DFT results

| Crystal | Symmetry | Functional | Remark | Calculated minimum direct band gap [eV] | measured |
|---|---|---|---|---|---|
| InScN2 | P3m1 | WC | - | 1.365 | - |
| C4H5N3Se | P-1 | HISS | - | 5.117 | - |
| TiPtS2Se2 | P-3m1 | HSE06+D3(BJ) | doubtful | 0.456 | - |
| magnesium ditantalate (MgTa2O6) | C2/m | HSE06 hybrid DFT | - | 6.189 | MgTa2O6 (P42/mnm): band gap 4.28 eV (absorption edge in optical transmission) |